1. rhombohedral La2YCu2Al7 (R-3m): DFT-r2SCAN nearest neighbours (Cu–Al) 2.50 Å, nearest neighbours (Al–Al) 2.75 Å, nearest neighbours (Y–Cu) 3.22 Å, nearest neighbours (La–Al) 3.28 Å
2. hexagonal LiO (P63/mmc), Ti_Li (site 2 of 2), on 1 of 16 sublattice sites: DFT-HSE06 calculated widest gap near the Fermi level 1.726 eV, calculated gap between filled and empty levels 1.132 eV, net spin moment of the cell 3 μB, largest spin moment on one atom 0.443 μB; vs experiment: undoped LiO (P63/mmc): optical gap = 3.0 eV (powder, 295 K, UV/Vis diffuse reflectance)
3. MgMnI4 (R-3m): r2SCAN+U+rVV10 formation energy -1.03 eV per atom
4. tetragonal Rh2ZrSn (I4/mmm): DFT-r2SCAN bulk modulus 188 GPa
5. orthorhombic Pd3Au2Zn (Cmmm): DFT-r2SCAN states at the Fermi level per eV per atom of its element (Pd 4d) 0.21, states at the Fermi level per eV per atom of its element (Au 5d) 0.11, states at the Fermi level per eV per atom of its element (Zn 3d) 0.006
6. monoclinic SrTa2O6 (C2/m), (010) face, SrTa2O6-terminated, with SrTa2O6 beneath, from the bulk band edges: DFT-r2SCAN surface electron affinity 2.27 eV
7. TiV2O7 (Pa-3): r2SCAN shifted to the HSE06 gap onset of direct absorption at 10 per μm 3.86 eV, direct absorption at 589 nm 0.00 per μm, efficiency of an ideal solar cell 0.5 μm thick by direct absorption 1.0 %
8. Hf2Ta2Pd (I4/mmm): DFT-r2SCAN shear modulus 63.1 GPa, Young's modulus 168 GPa, Poisson ratio 0.33, density 14.7 g/cm³, hydrostatic bulk modulus 163 GPa, universal anisotropy index 0.14
9. Rh2In2Sn, (10-10) surface slab, ca. 8 Å thick, in the ordered crystal's own setting, outermost In sites occupied by Ga: DFT-r2SCAN density of states within about 0.2 eV of the Fermi level 0.466 states/eV per atom
10. La6O8Se (R-3): DFT-r2SCAN mean phonon frequency (La) 135 cm-1, mean phonon frequency (O) 320 cm-1, mean phonon frequency (Se) 166 cm-1
11. CsNaMnCl4Br2 (I-4m2): DFT-PBEsol electron effective mass 0.71 electron masses
12. rhombohedral Ge2BiNbO6 (R3): r2SCAN+rVV10 formation energy -1.75 eV per atom
13. Ni7In3 (C2/m): DFT-r2SCAN volume 13.1 Å³ per atom
14. LaNiCu2 (R3m): DFT-r2SCAN volume 17.9 Å³ per atom
15. HfAl7 (Fm-3m): DFT-r2SCAN shear modulus 36.8 GPa, Young's modulus 98.4 GPa, Poisson ratio 0.34, density 4.59 g/cm³, hydrostatic bulk modulus 100 GPa, universal anisotropy index 0.16
16. ZnCr2VO6 (P1): DFT-HSE06 sizes of the largest moments within atomic spheres (Cr) 2.46 μB, sizes of the largest moments within atomic spheres (V) 0.81 μB
17. tetragonal BiGa2Se4 (P4/nnc): G0W0 with spin-orbit coupling calculated band gap 2.37 eV
18. GaAl2As3 (Pmn21), (100) surface, 8.0 Å film: HISS surface ionization energy 6.00 eV
19. fergusonite YNbO4, Vac_Y: r2SCAN with HSE06 band edges (remark: further charges may be stable) zero phonon line (electron capture at charge 0) 3.82 eV, relaxation energy (electron capture at charge 0) 1.59 eV, mean phonon energy (electron capture at charge 0) 66 meV, lower bound on the Huang Rhys factor (electron capture at charge 0) 24.1, classical barrier to nonradiative capture (electron capture at charge 0) 0.78 eV, emission peak if radiative (electron capture at charge 0) 2.23 eV
20. tetragonal YCu4 (I4/mmm), (001) face, d_slab = 4.4 Å: DFT-HSE06 (remark: doubtful: it includes the strain energy of another functional's geometry) surface energy 1.14 J/m²
21. monoclinic Y2Zr3Sn4 (P21/c): DFT-r2SCAN states at the Fermi level per eV per atom of its element (Y 4d) 0.78, states at the Fermi level per eV per atom of its element (Zr 4d) 1.19, states at the Fermi level per eV per atom of its element (Sn 5s) 0.007, states at the Fermi level per eV per atom of its element (Sn 5p) 0.099
22. a-Si33.33O66.67, Ir_Si, mean value for the sites sampled: DFT-HSE06 (remark: this method missed its lab check; a learned potential made the glass; HSE06 spreads holes too much in silica) vertical level above valence band (charge -1 to 0) 3.25 eV, vertical level below conduction band (charge -1 to 0) 4.24 eV, vertical level above valence band (charge -2 to -1) 4.71 eV, vertical level below conduction band (charge -2 to -1) 2.78 eV
23. cubic ordered Ta0.5Nb0.5W (Fm-3m): PBEsol+DMFT largest lasting moment of a d shell in the paramagnet 0.046 μB, largest instantaneous moment of a d shell 1.701 μB, mass enhancement of the quasiparticles 1.016
24. rhombohedral Na3Tl3CaI8 (R-3m): r2SCAN+rVV10 mean on site force constant (Na) 23 N/m, mean on site force constant (Tl) 25 N/m, mean on site force constant (Ca) 62 N/m, mean on site force constant (I) 34 N/m
25. tetragonal HgBeTe2 (I-42d), H_i: the study of a defect (r2SCAN, against HSE06's band edges) defect's formation energy in mid-gap, under the growth that favours it 1.96 eV
26. monoclinic C14H20O5 (P21): r2SCAN+rVV10 volume 7.9 Å³ per atom
27. monoclinic Rb2Hg2SnTe4 (C2/m), Vac_Sn, in the growth limit that most favours this defect: r2SCAN+rVV10 with HSE06 band edges (remark: further charges may be stable) formation energy with Fermi level in mid gap -0.09 eV
28. monoclinic Nb2PdTe6 (C2/m): r2SCAN+rVV10 permittivity at 633 nm (ε1) 10, permittivity at 633 nm (ε2) 14
29. Mg2TaN3, (100) surface slab, ~10 Å slab cut parallel to {11-20} of the hexagonal parent structure, with Cd occupying the outermost Mg sites: DFT-PBEsol electron affinity 3.52 eV
30. tetragonal Li2CaHfF8 (I-4): DFT-HSE06 calculated least direct gap 9.52 eV, calculated band gap with spin-orbit coupling 9.46 eV, calculated least direct gap with spin-orbit coupling 9.51 eV
31. monoclinic FeH3C4PO4 (Cc): r2SCAN+rVV10 formation energy -0.53 eV per atom
32. orthorhombic Li4Ra3P4 (Immm): DFT-r2SCAN energy above hull 16 meV/atom, cohesive energy 3.14 eV/atom, density 5.13 g/cm³, formation energy with spin-orbit coupling -0.940 eV/atom